Computed values

L12 Mn3Sb was studied in DFT-r2SCAN, where its differential Raman cross section per unit volume of the strongest line equals 0 ×10⁻⁹ per cm per sr and its Raman scattering efficiency integrated over the whole spectrum equals 0 ×10⁻⁹ per cm per sr.

A dilute Sn dopant in BaAu2 (P6/mmm) was studied in DFT-r2SCAN (remark: it replaces Au), where its dissolution enthalpy under solute-saturated conditions equals 0.60 eV and its volume change of the host lattice equals 5.7 Å³ per solute atom.

Cu2Ga2Te3S (C2) was studied in r2SCAN+rVV10 and r2SCAN (remark: signs depend on the cell's orientation), where its d14 equals -1.9 pC/N, its d16 equals 1.9 pC/N, its d21 equals 1.1 pC/N, its d22 equals -0.1 pC/N, its d23 equals 0.1 pC/N and its d25 equals -2.4 pC/N.

FrCuO2 (Cmcm) was studied in DFT-HSE06, where its computed band gap E_g equals 2.95 eV.

Fr2Ti2O5 (C2/m) (for T = 300 K) was studied in r2SCAN+U, where its phonon frequency at 50% of cumulative κ_lat (grain size 100 nm) equals 75 cm⁻¹ and its phonon frequency at 90% of cumulative κ_lat (grain size 100 nm) equals 477 cm⁻¹.

A 2D slab of Ga4Se3S (Pmc21) (1-layer slab) was studied in HISS+SOC (remark: doubtful), where its surface electron affinity equals 3.48 eV.

Ca4Ga3Sn (Pmm2) was studied in DFT-r2SCAN, where its real part of the dielectric constant at a wavelength of 633 nm equals 4.5 and its absorptive part ε_2 of the complex permittivity for 633 nm light equals 17.

The neutral V_Ni defect in AuBe5-type HfNi5 (16e (0.62, 0.62, 0.62), Ni-rich environment) was studied in DFT-r2SCAN, where its formation energy equals 1.60 eV.

The 119Sn Mössbauer parameters of CaIn4SnS8 (R3m) was studied in r2SCAN+rVV10, where its Sn Mössbauer shift δ (w.r.t. CaSnO3 or SnO2) equals 3.78 mm/s, its Sn Mössbauer ΔE_Q equals 0.35 mm/s, its electric field gradient V_zz at Sn equals -4.27 ×10²¹ V/m² and its electric field gradient asymmetry η at the tin nucleus equals 0.00.

Within DFT-HSE06, Cu2MgInS4 (I-42m) is found to have a max abs(m) in Cu atomic spheres of 0.24 μB.

Within r2SCAN+rVV10, K2Na2ThSe4 (C2/m) is found to have an average Bader volume of K of 22.3 Å^3, an average Bader volume of Na of 10.5 Å^3, an average Bader volume of Th of 22.6 Å^3 and an average Bader volume of Se of 45.2 Å^3.

Within DFT-r2SCAN, Ce2Ta3Nb3S12 (R32) is found to have a computed band gap E_g of 0.51 eV.

Within r2SCAN+rVV10 shifted to the HSE06 gap, C20H15OPS2 (P-1) is found to have a photon energy hν at the 1 per micron onset of direct absorption of 3.15 eV, a computed absorption onset relative to the band gap of 0.22 eV, a photon energy hν at the 10 per micron onset of direct absorption of 3.32 eV, an α_direct at λ = 589 nm of 0.00 per μm and a limiting efficiency of a 0.5-micrometre-thick solar cell based on the direct absorption spectrum of 3.6 %.

Within DFT-HSE06, interstitial Zr in Ba2Zr7O16 (R-3) (remark: further charges may be stable) is found to have a transition level ε(+1/0) measured from the VBM of 4.64 eV and a transition level ε(+1/0) measured down from the CBM of 0.78 eV.

Within HSE06+SOC, free holes in Sr2AlO3F (P4/nmm) is found to have a S (900 K, doping 1e+18 cm⁻³) of 688 μV K⁻¹, a S (900 K, doping 1e+19 cm⁻³) of 490 μV K⁻¹, a S (900 K, doping 1e+20 cm⁻³) of 292 μV K⁻¹ and a S (900 K, doping 1e+21 cm⁻³) of 105 μV K⁻¹.

Within DFT-r2SCAN, La2NiIn8 (P4/mmm) is found to have an average Bader volume of La of 23.2 Å^3, an average Bader volume of Ni of 16.8 Å^3 and an average Bader volume of In of 26.3 Å^3.

LiScAs2O7 (C2) was studied in DFT-r2SCAN, where its maximum electronic contribution to the Pockels coefficient equals 0.64 pm/V.

SrLaMgTaO6 (P21) was studied in a hybrid's calculation of manganese's light (HSE06 ΔSCF on r2SCAN+U's structure, scaled to measurement), where its photon energy of Mn(II) emission equals 1.54 eV.

Within r2SCAN+rVV10, YBiSe (P4/nmm) is found to have a bulk elastic modulus of 70 GPa.

Within r2SCAN+U shifted to the HSE06 gap, CaMnP2O7 (P21/c) is found to have a photon energy hν at the 1 per micron onset of direct absorption of 6.49 eV, a computed absorption onset relative to the band gap of 0.77 eV, a photon energy hν at the 10 per micron onset of direct absorption of 7.94 eV, an α_direct at λ = 589 nm of 0.00 per μm and a limiting efficiency of a 0.5-micrometre-thick solar cell based on the direct absorption spectrum of 0.0 %.

Within BEEF-vdW, In (I4/mmm) is found to have a ρ_0λ within the basal plane of 7.311 10⁻¹⁶ Ω m² and a product of resistivity and electron mean free path along the c direction of 6.995 10⁻¹⁶ Ω m².

Within DFT-r2SCAN, W5NiIr6 (Immm) is found to have a tungsten 5d density of states at the Fermi energy per eV per tungsten atom of 0.54, a nickel 3d density of states at the Fermi energy per eV per nickel atom of 0.91 and an iridium 5d density of states at the Fermi energy per eV per iridium atom of 0.36.

La4AsSe3 (Pm-3m) was studied in r2SCAN+rVV10, where its occupation n_5d per La atom equals 2.1, its occupation n_4f per La atom equals 0.2, its normalized first moment of the occupied La 4f projected density of states about E_F equals -2.29 eV, its occupation n_4s per As atom equals 1.5, its normalized first moment of the occupied As 4s projected density of states about E_F equals -10.65 eV and its occupation n_4p per As atom equals 3.8.

CsY2TlSe4 (P-6m2) was studied in SevenNet-l3i5 (machine-learned potential), where its lowest optical-branch frequency at the BZ center (negative for an imaginary mode) equals 29.64 cm⁻¹.

Ca4TiSiO8 (Cmmm) was studied in MS2 (remark: doubtful), where its electron effective mass equals 1.19 m_e.

Within r2SCAN+U, the (100) surface of quadruple perovskite YCu3Fe4O12 (Im-3) (ending in half a plane of Fe over 2 O, from the bulk band edges) is found to have a surface ionization potential (IP) of 6.58 eV.

Pd4Ag3 (I4/mmm) was studied in DFT-r2SCAN, where its bulk elastic modulus equals 145 GPa.

Within DFT-HSE06, Mn2N (C2/m) is found to have a computed band gap E_g of 0.00 eV.

Er replacing In in BaInGaF6 (No. 156) was studied in DD-RSH-CAM (remark: further charges may be stable; 4f levels left out), where its transition level ε(+2/0) measured from the VBM equals 3.58 eV and its transition level ε(+2/0) measured down from the CBM equals 2.77 eV.

A neutral Ga-on-Si antisite in Ta5Ga2Si (Fmmm) (32-atom cell) was studied in BLYP, where its DOS within ~0.4 eV of E_F equals 0.462 states/eV per atom.

Y2Ge3N4 (P-421m) was studied in DFT-r2SCAN, where its cell volume per atom equals 15.2 Å³/atom.

ZrIr2Pd (P4/mmm) was studied in DFT-r2SCAN, where its average QTAIM charge of Zr equals 1.84 e, its average QTAIM charge of Ir equals -0.73 e and its average QTAIM charge of Pd equals -0.38 e.